When hafnium nickel stannide half-Heusler (HfNiSn) is calculated with PET-OMAD-S (machine-learned potential), the α_V/3 (300 K) is 8.396 ppm/K, the mean Gruneisen parameter ⟨γ⟩ (300 K) is 1.464, the heat capacity C_p at room temperature is 71.70 J/(mol K) and the S_298.15 is 101.76 J/(mol K).

When ilmenite-type cadmium titanium oxide (CdTiO3) is calculated with DFT-PBEsol, the α_V/3 (300 K) is 8.059 ppm/K, the mean Gruneisen parameter ⟨γ⟩ (300 K) is 1.420, the heat capacity C_p at room temperature is 99.35 J/(mol K) and the S_298.15 is 103.15 J/(mol K). In experiments on CdTiO3 (R-3), the standard entropy is 104.6 J/(mol K) (hexagonal, 298 K). In experiments on CdTiO3 (phase not stated), the heat capacity is 98.5 J/(mol K) (298 K).

We ran PET-OMAD-S (machine-learned potential) on AlB2-type niobium diboride (NbB2) and found that its α_V/3 (300 K) is 8.383 ppm/K, its mean Gruneisen parameter ⟨γ⟩ (300 K) is 2.078, its heat capacity C_p at room temperature is 50.73 J/(mol K) and its S_298.15 is 40.71 J/(mol K). In the lab, it shows a linear thermal expansion coefficient of 8 10⁻⁶/K, a heat capacity of 48 J/(mol K) (hexagonal) and a standard entropy of 37.7 J/(mol K) (298 K).

When rock-salt rubidium bromide (RbBr) is calculated with DFT-PBE, the α_V/3 (300 K) is 43.98 ppm/K, the mean Gruneisen parameter ⟨γ⟩ (300 K) is 1.651, the heat capacity C_p at room temperature is 52.70 J/(mol K) and the S_298.15 is 111.62 J/(mol K). As measured, it has a linear thermal expansion coefficient of 36.9 10⁻⁶/K (NaCl structure, 300 K, X-ray), a Grüneisen parameter of 1.47 (300 K), a heat capacity of 52.8 J/(mol K) (298.15 K, evaluated compilation) and a standard entropy of 110 J/(mol K) (298.15 K, evaluated compilation).

When B2PN (space group No. 8) is calculated with PET-OMAD-S (machine-learned potential), the α_V/3 (300 K) is 3.855 ppm/K, the mean Gruneisen parameter ⟨γ⟩ (300 K) is 1.007, the heat capacity C_p at room temperature is 52.80 J/(mol K) and the S_298.15 is 32.040 J/(mol K).

When A15 Mo3Si (space group Pm-3n) is calculated with DFT-PBEsol, the α_V/3 (300 K) is 5.738 ppm/K, the mean Gruneisen parameter ⟨γ⟩ (300 K) is 1.770, the heat capacity C_p at room temperature is 91.56 J/(mol K) and the S_298.15 is 100.84 J/(mol K). In the lab, it shows a linear thermal expansion coefficient of 6.98 10⁻⁶/K (A15, 298 to 1273 K), a heat capacity of 93.1 J/(mol K) (single crystal, 298 K) and a standard entropy of 25.4 cal/(mol K) (298 K).

When rock-salt tin monoarsenide (SnAs) (space group No. 225) is calculated with DFT-PBEsol, the α_V/3 (300 K) is 16.30 ppm/K, the mean Gruneisen parameter ⟨γ⟩ (300 K) is 2.072, the heat capacity C_p at room temperature is 50.66 J/(mol K) and the S_298.15 is 84.66 J/(mol K).

When In2AsN (space group No. 115) is calculated with DFT-PBEsol, the α_V/3 (300 K) is 4.874 ppm/K, the mean Gruneisen parameter ⟨γ⟩ (300 K) is 0.686, the heat capacity C_p at room temperature is 90.12 J/(mol K) and the S_298.15 is 131.04 J/(mol K).